DFT results

| formula | space group | system | lab value | functional | volume [Å³ per atom] |
|---|---|---|---|---|---|
| Y2RuZnC | P4/mmm | +2% (100) biaxial strain | - | HSE06 | 19.5 |
| CoSb2O6 | P42/mnm | - | volume = 11.14 Å³/atom (diffraction) | HSEsol | 11.0 |
| MnSbSe2I | C2/m | - | volume = 27.15 Å³/atom (153 K, diffraction) | r²SCAN+rVV10 | 27.0 |
| In3NbS6 | C2/m | - | - | r²SCAN+rVV10 | 22.4 |